Simulation summary

At the evGW0@r2SCAN level, LiN3 [R-3m] (+2.25% [0001]/[1-100] shear strain) shows a theoretical energy band gap of 7.38 eV. At the GGA-PBEsol level, LaGeAl [P63/mmc] shows a theoretical energy band gap of 0.00 eV. Experimentally, LaGeAl (I41md) has a band gap of 0 eV (a metal, no gap). At the HSE06+D3(BJ) level, Sc4SSeTe4 [Cm] shows a theoretical energy band gap of 1.27 eV. At the HSE06 level, RhAuCd4 [P4/mmm] shows a theoretical energy band gap of 0.00 eV. At the PBEsol+DMFT level, NbLiCu4 [F-43m] shows a theoretical energy band gap of 0.00 eV. According to HSE06+D3(BJ), ordered SnS1.5Se0.5 [C2/m] has a theoretical energy band gap of 1.36 eV. At the HSE06 level, Rb2ZrSeS2 [Cmcm] shows a theoretical energy band gap of 2.39 eV. At the evGW@r2SCAN level, CsHgBiF6 [P3] shows a theoretical energy band gap of 5.85 eV. At the HSE06 level, BaThN2 [P63/mmc] shows a theoretical energy band gap of 1.24 eV. At the r²SCAN level, ordered YGe0.5Si0.5 [Pmc21] shows a theoretical energy band gap of 0.00 eV. At the GGA-PBEsol level, AlGa3GeAs2Se [Cm] shows a theoretical energy band gap of 0.68 eV. At the HSE06 level, Cs2EuAt4 [I4/mmm] shows a theoretical energy band gap of 2.99 eV. According to r²SCAN, Sc3NiRh2Ga3 [P-62m] has a theoretical energy band gap of 0.00 eV. At the r²SCAN level, Mg2MnCo5B2 [Pbam] shows a theoretical energy band gap of 0.00 eV. According to HSE06, Tl2TaSCl5 [I4mm] has a theoretical energy band gap of 2.92 eV. At the r²SCAN level, the (110) face of Ti2Co [I4/mmm] (thickness t = 10.4 Å) shows a theoretical energy band gap of 0.00 eV. As measured, bulk Ti2Co (Fd-3m) has a band gap of 0 eV (a metal, no gap). According to HSE06, L21 MnPd2In (under an applied pressure of 5 GPa) has a theoretical energy band gap of 0.00 eV. According to DSH, perovskite KTaO3 (starting from the Pm-3m structure) has a theoretical energy band gap of 4.38 eV. Measurements on it find a band gap of 3.62 eV (cubic perovskite, 286 K, second of two analyses of same data, Faraday effect). At the HSE06 level, AgC2N3 [Pnma] (uniaxial [001] strain of -3%, laterally clamped) shows a theoretical energy band gap of 4.92 eV. According to LDA, Li2SiSe3 [Imm2] has a theoretical energy band gap of 0.94 eV. At the HSE06 level, Mn3FeCo2Ni6 [Pmm2] (in the Mn3FePt2Ni6 lattice) shows a theoretical energy band gap of 0.00 eV. According to HSE06, Rb2H2S [C2/c] has a theoretical energy band gap of 4.25 eV. According to HSE06+D3, wurtzite AlSb has a theoretical energy band gap of 1.64 eV. In experiments on AlSb (phase not stated), the band gap is 1.65 eV (77 K, indirect). At the HSE06 level, CuIn3P2Te2 [Fmm2] shows a theoretical energy band gap of 0.89 eV. According to HSE06, K3ScSb2Se6 [C2/m] has a theoretical energy band gap of 1.81 eV. According to r²SCAN, LiBaAcO3 [Cmcm] has a theoretical energy band gap of 3.39 eV. According to HSE06, HoAu3 [Pmmn] (remark: 4f levels left out) has a theoretical energy band gap of 0.00 eV. According to r²SCAN, Ca2LaTaO6 [P21] has a theoretical energy band gap of 4.72 eV. According to HSEsol, the (001) surface of MgZnO2 [I41/amd] (8.5 Å film) has a theoretical energy band gap of 2.90 eV. As measured, Mg0.5Zn0.5O (alloy) has a band gap of 4.5 eV (film). At the r²SCAN level, TiRh [Cmmm] shows a theoretical energy band gap of 0.00 eV. Experiment gives TiRh (phase not stated) a band gap of 0 eV (a metal, no gap). According to r²SCAN, Y2Ru5Al9 [I4/mmm] has a theoretical energy band gap of 0.00 eV. At the HSE06 level, CdMnTeO6 [P-31c] shows a theoretical energy band gap of 3.80 eV.